{"formula": "PbSiGe6", "sg": "I-4, #82", "case": "biaxially strained by +2% in the (001) plane", "xc": "HSE", "average volume per atom [Å³/atom]": 25.0}
{"formula": "B11 TiAu", "sg": "P4/nmm", "xc": "r2SCAN-L", "average volume per atom [Å³/atom]": 17.1, "observed": "TiAu (Pm-3m): volume = 17.23 Å³/atom (diffraction)"}
{"formula": "Y2IrGa2", "sg": "C2/m, #12", "xc": "r²SCAN", "average volume per atom [Å³/atom]": 21.1}
{"formula": "Rb3TaS2Se2", "sg": "Fmm2, #42", "xc": "r²SCAN", "average volume per atom [Å³/atom]": 34.8}
{"formula": "ZnSn(As1−xPx)2 (x = 0.375)", "sg": "I-42d, #122", "case": "random mixed crystal", "xc": "r2SCAN+rVV10", "average volume per atom [Å³/atom]": 23.9}
{"formula": "SrLaPSe", "sg": "R3m, #160", "xc": "GGA-PBEsol", "average volume per atom [Å³/atom]": 28.4}
{"formula": "Eu3WO6(BO3)", "sg": "P63, #173", "xc": "r²SCAN", "average volume per atom [Å³/atom]": 12.3, "observed": "Eu3WO6(BO3) (P3): volume = 12.32 Å³/atom (diffraction)"}
{"formula": "Ga3AlPAs3", "sg": "P3m1, #156", "xc": "GFN1-xTB (tight binding)", "average volume per atom [Å³/atom]": 23.0}
{"formula": "Sc2PSe", "sg": "Pmmn, #59", "xc": "GGA-PBEsol", "average volume per atom [Å³/atom]": 18.9}
{"formula": "MgPt2", "sg": "Cmcm", "xc": "r²SCAN", "average volume per atom [Å³/atom]": 15.4}
{"formula": "Ca2AsP", "sg": "P3m1", "xc": "r2SCAN+rVV10", "average volume per atom [Å³/atom]": 24.9}
{"formula": "K3NaSe4", "sg": "Immm, #71", "xc": "r2SCAN+rVV10", "average volume per atom [Å³/atom]": 32.1}
{"formula": "Pb5SnTe6", "sg": "C2/m, #12", "xc": "PET-MAD-S 1.6 (machine-learned potential)", "average volume per atom [Å³/atom]": 34.7}
{"formula": "As2SO2", "sg": "C2, #5", "case": "biaxially strained by +1.5% in the (001) plane", "xc": "r2SCAN+D3(BJ)", "average volume per atom [Å³/atom]": 19.6}
{"formula": "AgNiPd2O6", "sg": "C2/m", "xc": "r2SCAN+U", "average volume per atom [Å³/atom]": 13.2}
{"formula": "CoSnCl5F", "sg": "P1, #1", "xc": "HISS", "average volume per atom [Å³/atom]": 21.7}